Computed values

According to r2SCAN, Ba4CeRh3O12 (space group C2/m) has a formation energy of -2.28 eV/atom.
According to HSE06, orthorhombic BiNbO4 (treated as non-magnetic) has a formation energy of -2.14 eV/atom.
At the r2SCAN level, monoclinic KSb (space group P2_1/c) shows a formation energy of -0.58 eV/atom. In experiments on it, the formation enthalpy is -82.42 kJ/mol (298.15 K, National Bureau of Standards selected value).
According to r2SCAN, tetragonal Pb5Ge3O8 (space group I4mm) has a formation energy of -1.22 eV/atom.
According to PBEsol, tetragonal W2CoPtNi2 (space group P4mm) has a formation energy of 0.00 eV/atom.
At the PET-MAD-S 1.6 (machine-learned potential) level, cubic Ti3Te (space group Pm-3n) shows a formation energy of -0.47 eV/atom.
At the SCAN+rVV10 level, rhombohedral IrNi2Si4 (space group R-3m) shows a formation energy of -0.48 eV/atom.
According to MACE-MPA-0 (machine-learned potential), tetragonal Ag3In4Sn (space group P4mm) has a formation energy of 0.01 eV/atom.
At the r2SCAN level, Y2MnIr3 (space group R-3m) shows a formation energy of -0.83 eV/atom.
At the TM level, tetragonal Sc2PSe (space group P4/mmm) shows a formation energy of -1.65 eV/atom.
At the r2SCAN level, orthorhombic SrSnO3 (space group Imma) shows a formation energy of -2.48 eV/atom.
According to HSE06, monoclinic WCo4Ir4 (space group Cm) (remark: doubtful: it includes the strain energy of another functional's geometry) has a formation energy of -0.08 eV/atom.
According to r2SCAN, SrCuIn5 (space group I4mm) has a formation energy of -0.30 eV/atom.
At the r2SCAN level, hexagonal Ti4C3P (space group P6_3/mmc) shows a formation energy of -1.06 eV/atom.
At the r²SCAN+rVV10 level, monoclinic CaLa5Sb6 (space group C2/m) shows a formation energy of -1.41 eV/atom.
According to r2SCAN, trigonal LaPdPtIn (space group P-3m1) has a formation energy of -0.95 eV/atom.
According to r2SCAN, YSbSe3 (space group Cc) (remark: doubtful: it includes the strain energy of another functional's geometry) has a formation energy of -1.11 eV/atom.
According to r2SCAN, hexagonal PrNi5 (space group P6/mmm) has a formation energy of -0.22 eV/atom. Experimentally, it has a formation enthalpy of -0.278 eV/atom (298 K, uses interpolated dissolution enthalpy for Pr, aluminium solution calorimetry).
At the r²SCAN+rVV10 level, tetragonal PaCl4F (space group I4/m) shows a formation energy of -2.51 eV/atom.
According to r2SCAN, rhombohedral CaGa2Sb2O7 (space group R32) has a formation energy of -1.99 eV/atom.
According to r2SCAN, Zr2AgB3 (space group R3m) has a formation energy of -0.77 eV/atom.
According to PBEsol, SrMgAu2Sn2 (space group P-3m1) has a formation energy of -0.57 eV/atom.
At the r2SCAN level, Gd7LuO12 (space group I212121) shows a formation energy of -3.73 eV/atom.
At the r²SCAN+D3(BJ) level, trigonal BaCaLi2P2 (space group P-3m1) (remark: doubtful: it includes the strain energy of another functional's geometry) shows a formation energy of -1.17 eV/atom.
At the r²SCAN-L level, Ca2Ge (space group Pnma) shows a formation energy of -0.69 eV/atom.
At the r²SCAN+rVV10 level, L10 TiGa (space group P4/mmm) shows a formation energy of -0.55 eV/atom.
At the HSE06 level, columbite-type CaNb2O6 shows a formation energy of -2.97 eV/atom. Experimentally, it has a formation enthalpy of -2664 kJ/mol, or -3.068 eV/atom (powder, 298.15 K).
According to r2SCAN, orthorhombic Sc2Zn (space group Cmcm) has a formation energy of -0.25 eV/atom.
At the r²SCAN+rVV10 level, monoclinic GaAlS3 (space group Cc) shows a formation energy of -1.03 eV/atom.
At the r2SCAN level, monoclinic NaAgS2O3·H2O (space group Pc) shows a formation energy of -1.17 eV/atom.
According to r2SCAN, rhombohedral Ga7Sn6 (space group R-3m) has a formation energy of 0.20 eV/atom.
At the PET-OMat-S (machine-learned potential) level, B2 VRu (starting from the P4/mmm structure) shows a formation energy of -0.22 eV/atom.